DFT results

| Compound | Space group | System | experimental value | Theory | Remark | Result |
|---|---|---|---|---|---|---|
| PdThS2 | Pnma, #62 | - | - | r²SCAN | - | net magnetic moment 0.00 μB/atom |
| AgInTe2 | I-42d, #122 | - | volume 33.02 Å³/atom (diffraction) | r²SCAN | - | volume 34.1 Å³/atom |
| BeCl2 | I-43m, #217 | - | BeCl2 (α' (metastable, orthorhombic body-centred, SiS2 type), Ibam): density 1.89 g/cm³ (X-ray) | r2SCAN0 | - | calculated least direct gap 9.23 eV; density 0.60 g/cm³; energy above competing phases 22 meV/atom |
| Li2(N3)Cl | C222 | - | - | GGA-PBE | - | density 1.23 g/cm³; cohesive energy 4.09 eV/atom |
| Al2BP3 | I-4m2, #119 | -0.5% [100] uniaxial strain | - | PET-OMat-S (machine-learned potential) | - | volume 17.5 Å³/atom |
| rhombohedral Sb | R-3m, #166 | external pressure of 1 GPa | Sb (rhombohedral, R-3m) at ambient pressure: density 6.7 g/cm³ (293 K); Sb (trigonal, R-3m) at ambient pressure: a = 4.307, c = 11.273 Å | GGA-PBEsol | - | lattice constant a 4.300 Å; lattice constant c 10.92 Å; density 6.936 g/cm³; mean distance to the nearest neighbour 2.920 Å; shortest distance from Sb to its first shell of neighbours 2.920 Å; longest distance from Sb to its first shell of neighbours 3.255 Å |
| rock-salt PbSe | Fm-3m, #225 | +1.2% [001] uniaxial strain | unstrained PbSe (Fm-3m): hole mass 0.34 m_e (300 K) | GGA-PBE | - | hole mass (harmonic mean over directions) 0.128 m_e; energy relative to the unstrained cell 1.356 meV/atom; uniaxial stress, positive in tension 1.254 GPa |
| NbRu2Ti | Fm-3m, #225 | - | - | GGA-PBEsol | - | density 9.620 g/cm³; mean distance to the nearest neighbour 2.679 Å; lattice constant a 6.187 Å; mean distance from the Ti site to its 8 nearest neighbours 2.679 Å |
| Ti3GeO8 | Cmmm, #65 | - | - | GGA-PBEsol | without LO-TO splitting | highest zone-center phonon frequency 796 cm-1 |
| GaYN2 | P-4m2, #115 | - | - | PET-OMat-S (machine-learned potential) | - | volume 15.0 Å³/atom |
| zinc-blende GaSb | F-43m, #216 | -1% equibiaxial strain in (001) | unstrained GaSb (F-43m): longitudinal speed of sound 4.3 km/s; unstrained GaSb (sphalerite, F-43m): Young's modulus 76 GPa, Poisson's ratio 0.3; unstrained GaSb (zincblende, F-43m): shear modulus 35.4 GPa (isotropic polycrystal average) | GGA-PBEsol | - | shear modulus (Hill average) 31.31 GPa; Young's modulus (Hill average) 78.94 GPa; energy relative to the unstrained cell 1.670 meV/atom; mean in-plane stress, positive in tension -0.876 GPa; Poisson's ratio (Hill average) 0.261; longitudinal speed of sound in a polycrystal 4.139 km/s |
| Si: silicon with 1 B, 1 P and 1 H added, and 1 Si removed, in charge state +1, structure 3b6b69 | - | - | - | PBEsol | - | energy from the start -0.74 eV |
| hexagonal close-packed Ti | - | -1.6% equibiaxial strain in (0001) | - | r²SCAN | without LO-TO splitting | highest zone-center phonon frequency 181 cm-1 |
| Sb2O5 | C2/c, #15 | - | Sb2O5 (cubic): cohesive energy 4.0952 eV per atom (0 K) | r²SCAN | - | density 5.23 g/cm³; energy above competing phases 112 meV/atom; cohesive energy 4.06 eV/atom |
| Dy2SiTe | R-3m, #166 | - | - | r²SCAN | 4f moments left out | net magnetic moment 0.00 μB/atom |
| Co2ZrSi2 | I4/mmm, #139 | external pressure of 15 GPa | - | GGA-PBEsol | - | density of states within about 0.2 eV of the Fermi level 0.448 states/eV per atom; shear modulus (Hill average) 141.2 GPa; Young's modulus (Hill average) 359.4 GPa; elastic constant C11 409.0 GPa; elastic constant C12 192.3 GPa; elastic constant C13 181.9 GPa |
| LiSc2Tc | Fm-3m | - | - | isotropic Eliashberg theory in PBEsol | - | superconducting temperature by isotropic Eliashberg theory 0.0 K |
| ordered AlP0.5Sb0.5 | P-4m2, #115 | neutral Al vacancy, 32 atoms per supercell, pure elements as reference | - | SevenNet-l3i5 (machine-learned potential) | - | formation energy 1.86 eV |
| Ti2MnGa | P4/mmm, #123 | - | - | r²SCAN | - | density 6.44 g/cm³; cohesive energy 4.23 eV/atom; states at Fermi level 0.29 per eV per atom |
| AuGe2 | Fm-3m, #225 | - | - | PW91+SOC | - | density of states within about 0.2 eV of the Fermi level 0.534 states/eV per atom; mean Fermi velocity 8.169 10⁵ m/s |
| Sr3GeN | Pnma, #62 | - | - | r2SCAN+rVV10 | - | net magnetic moment 0.00 μB/atom |
| VS2 | P-3m1, #164 | 2D form, number of layers: 2 | - | PBE+D3(BJ) | - | cleavage energy 0.65 J/m2 |
| Ruddlesden-Popper Ba2SnO4 | - | external pressure of 3 GPa | Ba2SnO4 (I4/mmm) at ambient pressure: volume 16.17 Å³/atom (diffraction) | GGA-PBEsol | - | volume 15.8 Å³/atom |
| hexagonal close-packed Mg | - | - | - | GGA-PBE | - | lowest optical phonon at the zone centre (negative if imaginary) 159.4 cm⁻¹ |